Simulation summary

Mn$_3$Ag$_5$ (space group P2/m) was studied in PBEsol+DMFT, where its largest long-lived d-shell local moment in the paramagnetic state equals 3.801 μB and its largest instantaneous d-electron local moment equals 3.877 μB. ZnCm2(SO4)2(TeO3)2 (space group P-1) was studied in r2SCAN shifted to the HSE06 gap, where its refractive index extrapolated to infinite wavelength equals 1.82, its electronic dielectric constant equals 3.33, its n(589 nm) equals 1.85, its birefringence in the long-wavelength limit equals 0.076, its birefringence value (Δn) at λ = 589 nm equals 0.084 and its Abbe coefficient equals 46. Within DFT-r2SCAN, Ta$_3$Ru (space group P4/mmm) is found to have a magnetic moment of 0.0 μB per atom. Within DFT-r2SCAN, a (001)-oriented Mg$_2$Ti$_3$O$_8$ surface (space group P-1) is found to have a surface IP of 6.4 eV. Within r2SCAN+SOC, CB electrons in WMo$_2$Se$_6$ (space group P3m1) (remark: The undoped crystal's own electrons and holes change the coefficient by 10 μV/K or more up to 10¹⁸ per cm³ at 900 K, and the second set's often at heavier doping and lower temperature too. Those values hang on the gap, and on giving electrons and holes the same relaxation time. r2SCAN usually makes a gap too narrow. HSE06 gives these bands a gap of 1.30 eV) is found to have an absolute Seebeck coefficient S(T = 300 K) at doping level N = 1e+18 cm⁻³ of -595 μV/K, an absolute Seebeck coefficient S(T = 300 K) at doping level N = 1e+19 cm⁻³ of -398 μV/K, an absolute Seebeck coefficient S(T = 300 K) at doping level N = 1e+20 cm⁻³ of -214 μV/K and an absolute Seebeck coefficient S(T = 300 K) at doping level N = 1e+21 cm⁻³ of -75 μV/K. Within r2SCAN+rVV10, Y$_7$InSe$_5$ (space group Cmcm) is found to have an atomic volume of 25 A^3/atom. silica (SiO$_2$) (space group Ia-3d) ((111)-plane biaxial strain: +1.5%) was studied in PET-OMAD-S (machine-learned potential), where its atomic volume equals 18 A^3/atom. When unstrained SiO2 (P3221) is measured, the volume is 12.56 Å³/atom (diffraction). ScRh$_3$Ga$_2$ (space group Cmmm) was studied in DFT-r2SCAN, where its elastic stiffness C44 equals 92.5 GPa, its elastic stiffness C55 equals 81.7 GPa and its elastic stiffness C66 equals 104 GPa.